crystal  symmetry  case  method  remark  result  lab value
Sr2Ir3AuGa4  C222  Al substituting for Ga (site 1 of 3), 1 in 12  r²SCAN  -  a-axis lattice constant 6.045 Å; lattice constant b 6.088 Å; c lattice constant 10.53 Å; mean dopant–neighbour distance over the 4 closest atoms 2.518 Å; per-atom volume change ΔV/V$_0$ -0.223 %  -
zircon-type GdVO$_4$  -  Si substituting for vanadium, 1 out of 6  GGA-PBEsol  -  a-axis lattice constant 7.165 Å; c lattice constant 6.278 Å; mean dopant–neighbour distance over the 4 closest atoms 1.641 Å; per-atom volume change ΔV/V$_0$ -0.835 %  -
Hf$_2$TiCrN$_4$  Pmm2  -  GGA-PBEsol  -  a-axis lattice constant 3.086 Å; lattice constant b 4.394 Å; c lattice constant 6.078 Å; crystallographic density D$_x$ 10.33 g cm⁻³; average nearest-neighbour interatomic distance 2.124 Å; minimum distance from N to its nearest neighbors 2.062 Å  -
Au5Co  Cmmm  spins ferromagnetic  GGA-PBEsol  -  a-axis lattice constant 4.005 Å; lattice constant b 12.02 Å; c lattice constant 4.003 Å; crystallographic density D$_x$ 17.98 g cm⁻³; average nearest-neighbour interatomic distance 2.792 Å  -
Ba$_3$SrNb$_2$O$_9$  P$\bar{3}$m1  -  HSE  -  a-axis lattice constant 5.933 Å; c lattice constant 7.692 Å; crystallographic density D$_x$ 5.873 g cm⁻³; average nearest-neighbour interatomic distance 2.159 Å; minimum distance from O to its nearest neighbors 1.878 Å; longest center-to-vertex distance in the O coordination polyhedron 2.149 Å  -
CoSb2-type IrN$_2$  -  -  r²SCAN  -  a-axis lattice constant 4.854 Å; lattice constant b 4.914 Å; c lattice constant 4.894 Å; crystallographic density D$_x$ 13.17 g cm⁻³; average nearest-neighbour interatomic distance 1.631 Å; conventional unit cell angle β 108.0 degrees  -
Sm$_4$GaSbS$_9$  Aea2  -  SCAN  -  a-axis lattice constant 13.667 Å; lattice constant b 14.043 Å; c lattice constant 14.290 Å  a = 13.64, b = 13.983, c = 14.166 Å (293 K, diffraction, on the paper's own axes)
MnN  I4/mmm  As substituting for Mn, 1 out of 16  GGA-PBEsol  -  a-axis lattice constant 2.913 Å; c lattice constant 4.067 Å; mean dopant–neighbour distance over the 6 closest atoms 2.012 Å; per-atom volume change ΔV/V$_0$ 1.372 %  -
SrPd$_5$Ga$_2$  Immm  -1.2% (100) biaxial strain  r²SCAN  -  a-axis lattice constant 4.041 Å; lattice constant b 6.992 Å; c lattice constant 10.01 Å; crystallographic density D$_x$ 8.912 g cm⁻³; average nearest-neighbour interatomic distance 2.523 Å; minimum distance from Sr to its nearest neighbors 3.286 Å  -
Pt$_3$B  P6$_3$22  C substituting for B, 1 out of 6  r²SCAN  -  a-axis lattice constant 5.054 Å; c lattice constant 4.942 Å; mean dopant–neighbour distance over the 6 closest atoms 2.098 Å; per-atom volume change ΔV/V$_0$ -0.205 %  -
TaNb6C2N5  P-6m2  Pb substituting for Nb (site 1 of 3), 16.7% Pb  r²SCAN  -  a-axis lattice constant 3.029 Å; c lattice constant 21.49 Å; mean dopant–neighbour distance over the 6 closest atoms 2.840 Å; per-atom volume change ΔV/V$_0$ 10.64 %  -
NiC2N2SeS  Cm  -  r2SCAN+rVV10  -  a-axis lattice constant 10.52 Å; lattice constant b 3.688 Å; c lattice constant 6.103 Å; crystallographic density D$_x$ 3.195 g cm⁻³; average nearest-neighbour interatomic distance 1.433 Å; conventional unit cell angle β 103.1 degrees  -
ZrSn$_2$S$_2$Se$_4$  P3m1  -1.2% uniaxial deformation along [0001]  r2SCAN+D3(BJ)  -  a-axis lattice constant 3.769 Å; c lattice constant 18.11 Å; crystallographic density D$_x$ 5.284 g cm⁻³; average nearest-neighbour interatomic distance 2.646 Å; minimum distance from S to its nearest neighbors 2.570 Å; longest center-to-vertex distance in the S coordination polyhedron 2.605 Å  -
NpSi  P2$_1$/m  -  GGA-PBEsol  doubtful: this method may have relaxed the cell to another structure than the given one  a-axis lattice constant 4.821 Å; lattice constant b 3.584 Å; c lattice constant 8.589 Å; crystallographic density D$_x$ 11.86 g cm⁻³; average nearest-neighbour interatomic distance 2.632 Å; minimum distance from Np to its nearest neighbors 2.842 Å  -
Na$_2$ThAs$_2$  P$\bar{3}$m1  -  HSE  -  a-axis lattice constant 4.474 Å; c lattice constant 7.590 Å; crystallographic density D$_x$ 5.399 g cm⁻³; average nearest-neighbour interatomic distance 2.919 Å; minimum interatomic distance 2.895 Å  -
PbHg$_3$SSe$_3$  P3m1  -3% (0001) biaxial strain  HSE  -  a-axis lattice constant 4.211 Å; c lattice constant 15.53 Å; crystallographic density D$_x$ 7.504 g cm⁻³; average nearest-neighbour interatomic distance 2.644 Å; minimum distance from Pb to its nearest neighbors 2.859 Å; longest center-to-vertex distance in the Pb coordination polyhedron 3.120 Å  -